Calculated properties

Ti-Mn-Co compound Ti₅MnCo₄ in P4/mmm, #123 by r²SCAN => magnetization M 0.29 Bohr magnetons per atom
Ti2NbPt9 in P4/mmm by r²SCAN => magnetization M 0.00 Bohr magnetons per atom
NbCoAs (niobium cobalt arsenide) in Pnma, #62 by r²SCAN => magnetization M 0.27 Bohr magnetons per atom
diiron carbide in I4/mcm, #140, under an applied pressure of 12 GPa by LDA => magnetization M 0.61 Bohr magnetons per atom; vs measured: Fe2C (ε) at ambient pressure: saturation moment per atom 1.15 μB
Fe3B2 in P4/mbm by GGA-PBEsol => magnetization M 1.02 Bohr magnetons per atom
vanadium(III) bromide in C2/c, #15 by r2SCAN+U+rVV10 => magnetization M 0.00 Bohr magnetons per atom
Ti₄NbN₅ (titanium niobium nitride) in R-3m, #166 by r²SCAN => magnetization M 0.00 Bohr magnetons per atom
NiCrTe₄ (nickel chromium telluride) in C2/m, #12 by r2SCAN+rVV10 => magnetization M 0.00 Bohr magnetons per atom
Y-Co compound YCo₃ in Cmcm, #63 by r²SCAN => magnetization M 1.05 Bohr magnetons per atom; vs measured: YCo3 (phase not stated): saturation moment per atom 0.38 μB (4.2 K, crystalline compound)
SrNi₂F₆ (strontium nickel fluoride) in P-31m, #162 by WC => magnetization M 0.44 Bohr magnetons per atom
Ti-Cu-Al compound TiCu₃Al₂ in P6₃/mmc, #194 by r²SCAN => magnetization M 0.00 Bohr magnetons per atom
Ca₂RuO₅ (calcium ruthenium oxide) in C2/c, #15 by r²SCAN (remark: the magnetic order is undecided) => magnetization M 0.25 Bohr magnetons per atom
Mg-Gd compound Mg₅Gd in P2/m, #10 by r²SCAN (remark: doubtful: it relaxed to a cell whose proportions differ from the given one's by over 8%) => magnetization M 1.34 Bohr magnetons per atom
ScMoFeRu₃Ga₂ in Cmme, #67 by GGA-PBEsol (remark: the magnetic order is undecided) => magnetization M 0.04 Bohr magnetons per atom
half-Heusler MnIrSn by revPBE+D3 (remark: in its own antiferromagnetic order) => magnetization M 0.00 Bohr magnetons per atom
Co-Ga compound Co₃Ga, (100) film, ~7 Å thick, outermost Ga replaced by Sn by r²SCAN => magnetization M 1.28 Bohr magnetons per atom
Nb-Zn-Ga compound NbZn₂Ga in P4/mmm, #123 by r2SCAN+rVV10 => magnetization M 0.00 Bohr magnetons per atom
Cr₃Sb(PO₄)₆ in P1, #1 by r2SCAN+U => magnetization M 0.15 Bohr magnetons per atom
AuGeNbO₅ in Pca2₁, #29 by r2SCAN+rVV10 => magnetization M 0.00 Bohr magnetons per atom
Ti2TaSb in Ama2 by r²SCAN => magnetization M 0.41 Bohr magnetons per atom
Co4CO in Fdd2, on the lattice of Co4CN by GGA-PBEsol => magnetization M 0.18 Bohr magnetons per atom
InGe₂S in P-3m1, #164 by r2SCAN+rVV10 => magnetization M 0.00 Bohr magnetons per atom
Fe8Cu in I4/mmm by r²SCAN => magnetization M 2.42 Bohr magnetons per atom
kieserite-type FeSO₄·H₂O by PBE0 (remark: in its own antiferromagnetic order) => magnetization M 0.00 Bohr magnetons per atom
Ac-Hg compound AcHg₂ in P6/mmm, #191 by r²SCAN => magnetization M 0.00 Bohr magnetons per atom
NaCrSe2 in R-3m by r²SCAN => magnetization M 0.75 Bohr magnetons per atom; vs measured: saturation moment per atom 0.75 μB (single crystal, in a saturating field, 2 K, SQUID magnetometry)
Fe-In compound Fe₃In in Pm-3m, #221 by rSCAN => magnetization M 1.90 Bohr magnetons per atom
CaTiTeO₆ in P312, #149 by HSE => magnetization M 0.00 Bohr magnetons per atom
Sc₂SnSiSe₆ in C2/c, #15 by r2SCAN+rVV10 => magnetization M 0.00 Bohr magnetons per atom
HfW₂TiO₈ (hafnium tungsten titanium oxide) in Imm2, #44, in the HfZr₂TiO₈ lattice by LAK => magnetization M 0.09 Bohr magnetons per atom
Cs3InCr2Cl9 in P-3m1 by r2SCAN+U+rVV10 => magnetization M 0.00 Bohr magnetons per atom
Co-Pd-Ni compound CoPdNi₃ in Imm2, #44 by r²SCAN => magnetization M 0.88 Bohr magnetons per atom